Calculated properties

Q: What does HSE06 give for PaS4Tl4 (C2/m, No. 12)?
A: The computed least direct gap is 1.59 eV.

Q: What does r²SCAN shifted to the HSE06 gap give for LaReCdH6 (F-43m)?
A: The onset of direct absorption at 10 per μm is 3.01 eV, the direct absorption at 589 nm is 0.00 per μm and the efficiency of an ideal solar cell 0.5 μm thick by direct absorption is 3.8 %.

Q: What does r²SCAN+U give for K2TlPuBr6 (P21/c)?
A: The energy of formation is -1.80 eV/atom.

Q: What does r²SCAN+U+rVV10 give for CuN2O6 (P-1, No. 2)?
A: The density is 2.74 g/cm³ and the energy above competing phases is 43 meV/atom.

Q: What does r²SCAN+U give for Co3Cu2O5 (Pc, No. 7)?
A: The largest atomic moment is 2.32 μB, the magnetisation is 0.00 T and the lead of parallel spins over the best other order is -106 meV per magnetic atom.

Q: What does r²SCAN give for Ni3Pt3Sc2 (Pmmm, No. 47)?
A: The bulk modulus is 188 GPa.

Task: estimate the r²SCAN result for Ag2Au3CuIn4Sn2 (Fmm2, No. 42).
Answer: volume 22.4 Å³/atom

Task: estimate the r²SCAN+rVV10 with HSE06 band edges result for a V2O5 (001)/InSe (0001) [P63/mmc] junction.
Answer: valence offset (film less substrate) -2.46 eV and conduction offset (film less substrate) -0.75 eV

Q: What does r²SCAN give for MgPtAl5 (P4/mmm)?
A: The energy of formation is -0.38 eV/atom.

Task: estimate the r²SCAN result for tetragonal garnet CaGeO3.
Answer: shear modulus 67 GPa and Young's modulus 172 GPa
When CaGeO3 (Pnma) is measured, the shear modulus is 109.5 GPa (ultrasonic interferometry with synchrotron X-rays).

Q: What does rev-vdW-DF2 give for SeTl (R-3m, No. 166)?
A: The net moment is 0.00 μB/atom.

Task: estimate the r²SCAN result for As2CaNi (Cmcm, No. 63).
Answer: nearest neighbours (Ni–As) 2.31 Å and nearest neighbours (Ca–As) 3.07 Å

Task: estimate the r²SCAN with HSE06 band edges result for a tin-on-strontium antisite in O8SnSrV2 (C2/c, No. 15) (remark: further charges may be stable).
Answer: zero phonon line (electron capture at charge +1) 2.77 eV, relaxation energy (electron capture at charge +1) 1.26 eV, mean phonon energy (electron capture at charge +1) 45 meV, classical barrier to nonradiative capture (electron capture at charge +1) 0.45 eV, emission peak if radiative (electron capture at charge +1) 1.51 eV and emission width at 300 K (electron capture at charge +1) 0.67 eV

Task: estimate the r²SCAN result for AlNb3Ti4 (P4/mmm, No. 123).
Answer: largest spin moment within a sphere 0.73 μB

Q: What does GW (G0W0@r²SCAN) give for B2F2O3Pb (P31m, No. 157)?
A: The quasiparticle weight at conduction bottom is 0.86.

Q: What does r²SCAN+U+rVV10 shifted to the HSE06 gap give for Br6MoTl2 (I4/m, No. 87)?
A: The computed onset above band gap is 0.59 eV, the onset of direct absorption at 10 per μm is 1.64 eV, the direct absorption at 589 nm is 7.4 per μm and the efficiency of an ideal solar cell 0.5 μm thick by direct absorption is 16.6 %.

Q: What does r²SCAN+rVV10 shifted to the HSE06 gap give for C10H12AgN5O3 (C2/c, No. 15)?
A: The refractive index at long wavelengths is 1.78, the electronic permittivity is 3.16, the refractive index at 589 nm is 1.83, the birefringence at long wavelengths is 0.298, the birefringence at 589 nm is 0.335 and the Abbe number is 21.

Q: What does r²SCAN give for TiVC2 (Pmmn)?
A: The phonon-limited resistivity at 300 K along the best direction in r2SCAN is 29.74 μΩ cm, the ratio of the highest to the lowest resistivity by direction in r2SCAN is 1.72, the phonon-limited resistivity at 77 K by Ziman's formula in r2SCAN is 3.79 μΩ cm, the rise of the phonon-limited resistivity with temperature at 300 K in r2SCAN is 0.430 % per K, the Drude lifetime of the electrons at 300 K in r2SCAN is 5.4 fs and the plasma energy in r2SCAN is 4.93 eV.

Task: estimate the r²SCAN result for amorphous GaGeTeSe (atomic ratio Ga:Ge:Te:Se = 11:31:10:48) (remark: a learned potential made the glass).
Answer: static dielectric constant 15.470

Task: estimate the r²SCAN result for BaV2O6 (C222) (remark: has imaginary modes; without LO-TO splitting).
Answer: top optical phonon 1001 cm-1

Q: What does r²SCAN give for the 121Sb Mössbauer spectrum of Ce6Mg23Sb (Fm-3m)?
A: The isomer shift against InSb (Sb) is 0.88 mm/s and the quadrupole coupling (Sb) is -0.01 mm/s.

Task: estimate the HSE06 result for F6I2Tl3U (C2/m, No. 12).
Answer: sizes of the largest moments within atomic spheres (U) 0.86 μB

Task: estimate the r²SCAN shifted to the HSE06 gap result for Cu2F6Sr (C2/m, No. 12).
Answer: refractive index at long wavelengths 1.45, electronic permittivity 2.12, refractive index at 589 nm 1.46, birefringence at long wavelengths 0.064, birefringence at 589 nm 0.069 and Abbe number 76

Q: What does a model fitted to full electron-phonon transport (PBEsol, on bands fitted to HSE06's, with spin-orbit coupling) give for As3Be2Ge2P (C2, No. 5)?
A: The best power factor with holes, as a mean over directions, by a model fitted to full matrix elements is 25 μW/(cm K²) and the best power factor with electrons, as a mean over directions, by a model fitted to full matrix elements is 20 μW/(cm K²).

Q: What does r²SCAN+rVV10 give for PdCoO2 (01-12)/Ni3C (01-12)?
A: The work of separation is 2.59 J/m², the shortest distance across is 1.84 Å and the contact potential is 0.421 eV.

Task: estimate the r²SCAN+rVV10 result for NaSn2IBr4 (C2/m).
Answer: electrons per atom (filled shells, Sn 5s) 2.0, band centre from the valence band top (filled shells, Sn 5s) -5.32 eV, electrons per atom (filled shells, Sn 5p) 1.5, electrons per atom (filled shells, I 5p) 5.3, band centre from the valence band top (filled shells, I 5p) -1.33 eV and electrons per atom (filled shells, Br 4p) 5.4

Q: What does MACE-MPA-0 (machine-learned potential) give for C2N3Ti2W3 (P-6m2, No. 187)?
A: The volume is 10.0 Å³/atom.

Task: estimate the r²SCAN result for AgCuY4 (P4/mmm, No. 123).
Answer: nearest neighbours (Y–Cu) 3.02 Å and nearest neighbours (Y–Ag) 3.13 Å

Task: estimate the r²SCAN result for AlGe2Ni2Si (P1, No. 1).
Answer: energy of formation -0.30 eV/atom

Q: What does r²SCAN+U give for Tl2Fe(SO4)2·6H2O Tutton salt?
A: The bulk modulus is 27 GPa.

Q: What does PBEsol give for Pt2SSe (P-4m2, No. 115) (-2% [110] uniaxial strain)?
A: The lowest optical phonon at the zone centre (negative if imaginary) is 96.56 cm⁻¹.

Q: What does r²SCAN give for Bi3Ca2Pd5 (Cmc21, No. 36)?
A: The states at the Fermi level per eV per atom of its element (Ca 3d) is 0.19, the states at the Fermi level per eV per atom of its element (Pd 4d) is 0.24, the states at the Fermi level per eV per atom of its element (Bi 6s) is 0.036 and the states at the Fermi level per eV per atom of its element (Bi 6p) is 0.52.